Computed values

At the PBEsol, harmonic level, the zinc aluminum sulfide ZnAl2S4 in No. 7 shows a ratio of the lowest phonon gap's upper edge to its lower (1 if there is no gap) by PBEsol of 1.05, a zero-point energy by PBEsol of 48.5 meV per atom, a vibrational entropy at 298 K by PBEsol of 178.5 J/(mol K) and a harmonic heat capacity at 298 K by PBEsol of 149.8 J/(mol K).
In the lab, CdSe (P63mc) shows a linear thermal expansion coefficient of 3.8 10⁻⁶/K (300 K), a linear thermal expansion coefficient of 4.4 10⁻⁶/K (wurtzite, in the basal plane, 300 K), a linear thermal expansion coefficient of 3 10⁻⁶/K (wurtzite, along c, 300 K) and a heat capacity of 49.58 J/(mol K) (single crystal, 300 K). According to DFT-PBEsol, wurtzite CdSe in P63mc has a lowest optical phonon at the zone centre (negative if imaginary) of 29.82 cm⁻¹, a mean linear thermal expansion coefficient at 300 K of 3.408 10⁻⁶/K, a thermal expansion coefficient across the c axis at 300 K of 3.853 10⁻⁶/K, a thermal expansion coefficient along the c axis at 300 K of 2.518 10⁻⁶/K, a mean Grüneisen parameter at 300 K of 0.377 and a heat capacity at constant pressure at 300 K of 48.18 J/(mol K).
At the DFT-PBEsol level, CaMg3O4 in Pm-3m shows a mean linear thermal expansion coefficient at 300 K of 13.51 10⁻⁶/K, a mean Grüneisen parameter at 300 K of 1.871, a heat capacity at constant pressure at 300 K of 162.96 J/(mol K) and an entropy at 298.15 K of 140.64 J/(mol K).
At the PBEsol, harmonic, at constant volume level, the potassium neodymium copper sulfide KNd2CuS4 in No. 63 shows a harmonic heat capacity at 298 K by PBEsol of 187.2 J/(mol K).
At the r2SCAN+U, harmonic level, TiNb3O6 in R-3 shows a vibrational entropy at 298 K by r2SCAN+U of 169 J/(mol K), a lowest phonon among the waves that double the cell (negative if imaginary) by r2SCAN+U of 66 cm⁻¹, a ratio of the lowest phonon gap's upper edge to its lower (1 if there is no gap) by r2SCAN+U of 1.02, a highest phonon at Γ without the LO shift by r2SCAN+U of 735 cm⁻¹, a most imaginary phonon (negative, or 0 if there is none) by r2SCAN+U of 0 cm⁻¹ and a lowest optical phonon at Γ (negative if imaginary) by r2SCAN+U of 142 cm⁻¹.
At the PET-MAD, harmonic, on a structure that the potential relaxed and DFT didn't level, ThB2P2O10 in Pc shows a ratio of the lowest phonon gap's upper edge to its lower (1 if there is no gap) by a learned potential of 1.05, a zero-point energy by a learned potential of 101.7 meV per atom and a vibrational entropy at 298 K by a learned potential of 256 J/(mol K).
According to PBEsol, quasi-harmonic to first order, at constant pressure, with the electrons' part, if any, the scandium molybdenum gallium silicide Sc2Mo3GaSi3 in No. 2 has a heat capacity at constant pressure at 300 K by PBEsol of 201.6 J/(mol K).
Experimentally, CsF (Fm-3m) has a linear thermal expansion coefficient of 33.6 10⁻⁶/K (NaCl structure, 250 K), a Grüneisen parameter of 1.49 (298.15 K, thermodynamic), a heat capacity of 51.1 J/(mol K) (298 K) and a standard entropy of 88.28 J/(mol K) (298 K). At the DFT-PBEsol level, rock-salt CsF in No. 225 shows a mean linear thermal expansion coefficient at 300 K of 34.62 10⁻⁶/K, a mean Grüneisen parameter at 300 K of 1.769, a heat capacity at constant pressure at 300 K of 51.28 J/(mol K) and an entropy at 298.15 K of 92.44 J/(mol K).